Benchmark for green phase BaYb2CuO5

### Bulk modulus
| source | value | notes |
|---|---|---|
| DFT-PBEsol | 124 GPa | calculated |
| PET-OMat, Reuss's bound at 300 K, on a structure that the potential relaxed and DFT didn't | 114 GPa | calculated |
| measured | 170 GPa | - |

### Static dielectric constant
| source | value | notes |
|---|---|---|
| B3LYP | 19.5 | calculated |
| measured | 7.9 | ceramic, microwave frequency |

### Volume
| source | value | notes |
|---|---|---|
| RPBE | 14.33 Å³/atom | calculated |
| r2SCAN+D4 | 13.13 Å³/atom | calculated |
| DFT (LDA) | 12.55 Å³/atom | calculated |
| revPBE+D3 | 13.38 Å³/atom | calculated |
| r2SCAN+D3 | 13.08 Å³/atom | calculated |
| DFT-HSE06 | 13.27 Å³/atom | calculated |
| r2SCANh | 13.16 Å³/atom | calculated |
| DFT-r2SCAN | 13.24 Å³/atom | calculated |
| r2SCAN+rVV10 | 13.07 Å³/atom | calculated |
| HSE06+D3 | 12.83 Å³/atom | calculated |
| DFT-PBE | 13.73 Å³/atom | calculated |
| DFT-PBEsol | 13.03 Å³/atom | calculated |
| B3LYP | 13.74 Å³/atom | calculated |
| PBE0 | 13.27 Å³/atom | calculated |
| measured | 13.28 Å³/atom | diffraction |